Computed values

r²SCAN+rVV10 run on C18H30N12NiO8S6 [P-1] finished: a-axis hole effective mass = 3.3 mₑ
r²SCAN+rVV10 run on CsK2HgCl5 [Immm] finished: electron effective mass m* = 0.75 mₑ
HSE06 run on Rb2BaAcF8 [I-4m2] finished: theoretical Eg^dir = 0.20 eV
r²SCAN+rVV10 run on SnPbCs2I6 [P4/mmm] finished: Sn 5s-band center vs. VBM (occupied states) = -6.39 eV, per-atom electron population of the occupied Sn(5p) states = 1.8, per-atom electron population of the occupied I(5p) states = 5.4, I 5p-band center vs. VBM (occupied states) = -2.77 eV
HSE06 with spin–orbit coupling run on In2Ba3O5Te [P4/mmm] finished: Seebeck coefficient along a at zero doping and T = 300 K = -194 μV/K, Seebeck coefficient along a at zero doping and T = 600 K = -117 μV/K, Seebeck coefficient along a at zero doping and T = 900 K = -85 μV/K, thermoelectric power of the undoped crystal parallel to the c axis at 300 K = -795 μV/K, thermoelectric power of the undoped crystal parallel to the c axis at 600 K = -456 μV/K, thermoelectric power of the undoped crystal parallel to the c axis at 900 K = -342 μV/K
r2SCAN run on NiAs-type MgS finished: formation energy per atom = -1.65 eV per atom; vs observed: MgS (Fm-3m): formation enthalpy -345 kJ/mol (298 K, thermochemical tables)
r2SCAN run on AgTeO2(NO3) [Pbcn] finished: avg. Bader vol. (Ag) = 18.4 Å^3, avg. Bader vol. (N) = 5.1 Å^3, avg. Bader vol. (Te) = 16.7 Å^3, avg. Bader vol. (O) = 12.9 Å^3
HSE06 run on Co8Hf [I4/mmm] finished: D(E) averaged from about 0.2 eV below to about 0.2 eV above EF = 0.330 states/eV per atom, spin polarization P close to the Fermi level = -19.86 %, largest atomic spin magnetic moment = 1.952 μB